Formula	Symmetry	Case	experiment	Functional	Remark	Result
YScIr₂Ge₄	Immm	-	-	r2SCAN meta-GGA	-	cell volume per atom 18.2 A^3/atom
Ba₄PtAg₃	Pmm2	-	-	r2SCAN meta-GGA	-	D(E_F) with spin-orbit interaction 0.71 per eV per atom
Ca3Ge2As4	P21/c	C on As's site, site 4e at 0.03 0.69 0.22	-	r2SCAN with HSE06 band edges	-	trap level E_t − E_v (0/-1) 0.03 eV; trap depth E_c − E_t (0/-1) 1.19 eV
GePS	Pnna	-	-	r2SCAN+rVV10	-	hole density-of-states effective mass 1.1 m_e; 300 K effective density of valence-band states N_V 2.9e+19 cm^-3; energy separation between the two highest valence bands 0.07 eV
ScNiZn	Cmcm	-	-	r2SCAN meta-GGA	-	Ni quadrupolar coupling constant C_Q (absolute value) 5.36 MHz; highest NQR transition frequency for Ni 2.68 MHz; principal EFG component V_zz at the Zn site 7.07 ×10²¹ V/m²; asymmetry parameter η of the Zn EFG tensor 0.53; Zn quadrupolar coupling constant C_Q (absolute value) 20.8 MHz; highest NQR transition frequency for Zn 5.96 MHz
Na₃U₂PuN₆	C2/m	-	-	r2SCAN meta-GGA	-	average electron effective mass 19.00 m_e
ZrAu₄Zn₃	R3̄m	-	-	r2SCAN meta-GGA	-	spectral extent of optical hyperbolicity 0.00 eV; average imaginary part of the interband relative permittivity (800–2500 nm) 46
LaIrSn₂	Immm	-	-	r2SCAN meta-GGA	-	occupation n_5d per La atom 2.2; DOS-weighted average of E − E_F over occupied La 5d states -2.37 eV; occupation n_4f per La atom 0.2; DOS-weighted average of E − E_F over occupied La 4f states -1.61 eV; occupation n_5d per Ir atom 8.2; DOS-weighted average of E − E_F over occupied Ir 5d states -2.50 eV
HfNbSiN	R3m	-	-	MACE-MPA-0 (machine-learned potential)	-	compression modulus 157 GPa
SnTa₃S₆	P6₃/mcm	-	-	HSE06 + spin-orbit coupling	-	undoped Seebeck coefficient at 300 K 10 μV/K; undoped Seebeck coefficient at 600 K 19 μV/K; undoped Seebeck coefficient at 900 K 28 μV/K
CdZnGe₂P₄	I4̄	Ge antisite on the Zn site (GeZn)	-	r2SCAN with HSE06 band edges	-	zero-phonon line (ZPL) for electron capture at q = +2 0.95 eV; lattice reorganization energy λ (e⁻ capture, initial q = +2) 0.21 eV; mean phonon energy ħω for electron capture at q = +2 28 meV; HR factor S, lower limit (e⁻ capture, charge state +2) 7.7; classical CC-diagram barrier to nonradiative electron trapping by a defect of charge +2 0.64 eV; peak photon energy emitted if electron capture by the +2 charge state is radiative 0.74 eV
KPbCoCl₅	C2/c	-	-	r2SCAN+U+rVV10	-	maximum local spin magnetic moment μ_spin within a sphere 2.59 Bohr magnetons
C₁₈H₁₀F₆	P1̄	at 2 gigapascals	C18H10F6 (P-1) at ambient pressure: volume 10.45 Å³/atom (183 K, diffraction)	rVV10	-	cell volume per atom 9.0 A^3/atom
MnPd2	Pnma	(001) surface, ending in Pd over Mn	-	r2SCAN meta-GGA	-	sphere-integrated magnetisation of the outermost manganese atoms 4.26 Bohr magnetons
Mg₆AuGa₂	Immm	-	-	r2SCAN meta-GGA	-	nearest-neighbour bond length d(Mg–Au) 2.77 Å; nearest-neighbour bond length d(Mg–Ga) 2.79 Å
BaSr₂Ag₂Sn₂	R3̄m	-	-	r2SCAN meta-GGA	-	imaginary part of the interband dielectric function at 3 eV 10; imaginary part of the interband dielectric function at 5 eV 5.2
Na₂SrPuBr₈	P2/m	-	-	r2SCAN+rVV10	-	energy above the ground-state hull 51 meV atom⁻¹; cohesion energy 3.46 eV/atom; density ρ 4.23 g/cm^3; formation energy per atom including spin-orbit coupling -1.819 eV/atom
beta-gallium oxide	-	C–Li defect pair (C_O–Liᵢ)	-	r2SCAN meta-GGA	C_O–Li_i(+5) may not be converged; the host may rearrange around C_O–Li_i(+5)	E_b ((C_O–Liᵢ)⁺⁵ formed from C_O⁺⁴ + Liᵢ⁺¹, positive if bound) -1.51 eV
RbTl₂In₃Cl₆	C2/m	-	-	r2SCAN + spin-orbit coupling	-	valence-band spin splitting 0.00 meV; valence-band spin-splitting constant 0.00 eV Å; energy separation of the spin-split conduction bands 0.00 meV; linear spin-splitting coefficient of the conduction band 0.00 eV Å
beta-bismuth oxide	-	-	-	r2SCAN+rVV10	-	net magnetic moment μ 0.00 μB/atom
Cr2Te2BrCl	Pmm2	-	-	r2SCAN+rVV10	-	nearest-neighbour bond length d(Cr–Cl) 2.41 Å; nearest-neighbour bond length d(Cr–Br) 2.52 Å; nearest-neighbour bond length d(Cr–Te) 2.70 Å
NaPuBr₆	R3̄	-	-	r2SCAN+rVV10	-	energy separation to the next valence band of the same spin 0.01 eV
Nb₅CN₄	P6̄m2	-	-	TM	-	DOS within ~0.2 eV of E_F 0.309 states/eV per atom
Rb₂VBr₆	Immm	-	-	r2SCAN+U+rVV10	-	m(V) 1.08 Bohr magnetons
TaS₂I₂	C2/m	-	-	r2SCAN meta-GGA	-	density ρ 5.38 g/cm^3; signed distance to the hull of all other phases (positive above) 32 meV atom⁻¹; cohesion energy 3.98 eV/atom
BaCdSn	P6₃mc	-	-	GGA-PBEsol	without LO-TO splitting	highest optical phonon frequency at Γ 137 cm-1
C40 niobium disilicide	-	-	-	r2SCAN meta-GGA	-	net magnetic moment μ 0.00 μB/atom
Y₂CoSi₃	Fmmm	-	-	r2SCAN meta-GGA	-	unscreened plasma frequency 1.98 eV; Fermi-surface rms average of v_F 2.77 ×10⁵ m/s; λ × ρ_0 38.1 ×10⁻¹⁶ Ω m²; plasma frequency along the direction where it is lowest 1.71 eV; highest plasma frequency ω_p in any direction 2.25 eV; resistivity × MFP along the best axis 33.0 ×10⁻¹⁶ Ω m²
HfFe₂Pd₉	P4/mmm	-	-	HSE06 hybrid DFT	-	theoretical VBM–CBM gap 0.00 eV
In7Ga5	Pmm2	-	-	r2SCAN meta-GGA	-	reflectivity at 450 nm 91 %; reflectivity at 550 nm 91 %; reflectivity at 633 nm 91 %; reflectivity at 650 nm 91 %
Ta3NbW2Pt2	Pmm2	-	-	optB88-vdW	doubtful: it includes the strain energy of another functional's geometry	ΔH_f -0.30 eV/atom
MnMoN2	P63/mmc	-	-	SevenNet-0 (machine-learned potential)	not the ground state; without LO-TO splitting	highest optical phonon frequency at Γ 600 cm-1